According to r²SCAN, rhombohedral Zn3InGaO6 (zinc indium gallium oxide) (R3m, No. 160) has a vibrational entropy (50 K) of 14 J/(mol K), a vibrational entropy (100 K) of 56 J/(mol K), a vibrational entropy (200 K) of 146 J/(mol K), a vibrational entropy (298 K) of 223 J/(mol K), a vibrational entropy (600 K) of 392 J/(mol K) and a vibrational entropy (1000 K) of 526 J/(mol K). According to r²SCAN, BaB4S7 (Pmn21) has a vibrational entropy (50 K) of 16 J/(mol K), a vibrational entropy (100 K) of 58 J/(mol K), a vibrational entropy (200 K) of 148 J/(mol K), a vibrational entropy (298 K) of 228 J/(mol K), a vibrational entropy (600 K) of 404 J/(mol K) and a vibrational entropy (1000 K) of 548 J/(mol K). At the r2SCAN+U level, VSiF6 (R-3) shows a vibrational entropy (50 K) of 8.8 J/(mol K), a vibrational entropy (100 K) of 34.4 J/(mol K), a vibrational entropy (200 K) of 93.6 J/(mol K), a vibrational entropy (298 K) of 146.4 J/(mol K), a vibrational entropy (600 K) of 264.0 J/(mol K) and a vibrational entropy (1000 K) of 360.8 J/(mol K). According to r2SCAN+rVV10, rhombohedral RbUBr6 (rubidium uranium bromide) (R-3, No. 148) has a vibrational entropy (50 K) of 104.0 J/(mol K), a vibrational entropy (100 K) of 205.6 J/(mol K), a vibrational entropy (200 K) of 329.6 J/(mol K), a vibrational entropy (298 K) of 406.4 J/(mol K), a vibrational entropy (600 K) of 544.0 J/(mol K) and a vibrational entropy (1000 K) of 645.6 J/(mol K). According to r²SCAN, hexagonal Gd1 H3 O3 (P6_3/m, No. 176) has a vibrational entropy (50 K) of 8.4 J/(mol K), a vibrational entropy (100 K) of 26.6 J/(mol K), a vibrational entropy (200 K) of 71.4 J/(mol K), a vibrational entropy (298 K) of 110.6 J/(mol K), a vibrational entropy (600 K) of 198.8 J/(mol K) and a vibrational entropy (1000 K) of 272.3 J/(mol K). When Gd1 H3 O3 (P63/m) is measured, the standard entropy is 126.6 J/(mol K) (298.15 K, low-temperature calorimetry). According to r²SCAN, monoclinic Ba1 Mo2 O12 P2 (P2_1/c, No. 14) has a vibrational entropy (50 K) of 27 J/(mol K), a vibrational entropy (100 K) of 87 J/(mol K), a vibrational entropy (200 K) of 207 J/(mol K), a vibrational entropy (298 K) of 309 J/(mol K), a vibrational entropy (600 K) of 542 J/(mol K) and a vibrational entropy (1000 K) of 740 J/(mol K). At the r²SCAN level, orthorhombic DyIrSi (dysprosium iridium silicide) (Pnma, No. 62) shows a vibrational entropy (50 K) of 11.7 J/(mol K), a vibrational entropy (100 K) of 36.3 J/(mol K), a vibrational entropy (200 K) of 75.0 J/(mol K), a vibrational entropy (298 K) of 101.7 J/(mol K), a vibrational entropy (600 K) of 151.8 J/(mol K) and a vibrational entropy (1000 K) of 189.6 J/(mol K). At the r2SCAN+rVV10 level, Ge2SeS3 (Cm) shows a vibrational entropy (50 K) of 33.0 J/(mol K), a vibrational entropy (100 K) of 76.2 J/(mol K), a vibrational entropy (200 K) of 145.2 J/(mol K), a vibrational entropy (298 K) of 195.6 J/(mol K), a vibrational entropy (600 K) of 294.0 J/(mol K) and a vibrational entropy (1000 K) of 369.0 J/(mol K). At the r²SCAN level, orthorhombic F5 K1 Na1 Nb1 O1 (Pna2_1, No. 33) shows a vibrational entropy (50 K) of 26.1 J/(mol K), a vibrational entropy (100 K) of 79.2 J/(mol K), a vibrational entropy (200 K) of 174.6 J/(mol K), a vibrational entropy (298 K) of 245.7 J/(mol K), a vibrational entropy (600 K) of 387.9 J/(mol K) and a vibrational entropy (1000 K) of 498.6 J/(mol K). According to r2SCAN+rVV10, hexagonal Ag1 Ge1 La3 Te7 (P6_3, No. 173) has a vibrational entropy (50 K) of 100 J/(mol K), a vibrational entropy (100 K) of 241 J/(mol K), a vibrational entropy (200 K) of 427 J/(mol K), a vibrational entropy (298 K) of 541 J/(mol K), a vibrational entropy (600 K) of 748 J/(mol K) and a vibrational entropy (1000 K) of 900 J/(mol K). At the r²SCAN level, rhombohedral Ba1 C4 Mg3 O12 (R32, No. 155) shows a vibrational entropy (50 K) of 20 J/(mol K), a vibrational entropy (100 K) of 78 J/(mol K), a vibrational entropy (200 K) of 210 J/(mol K), a vibrational entropy (298 K) of 322 J/(mol K), a vibrational entropy (600 K) of 574 J/(mol K) and a vibrational entropy (1000 K) of 798 J/(mol K). According to r2SCAN+rVV10, monoclinic P6 S18 Zn4 (C2/m, No. 12) has a vibrational entropy (50 K) of 92 J/(mol K), a vibrational entropy (100 K) of 252 J/(mol K), a vibrational entropy (200 K) of 538 J/(mol K), a vibrational entropy (298 K) of 756 J/(mol K), a vibrational entropy (600 K) of 1198 J/(mol K) and a vibrational entropy (1000 K) of 1546 J/(mol K).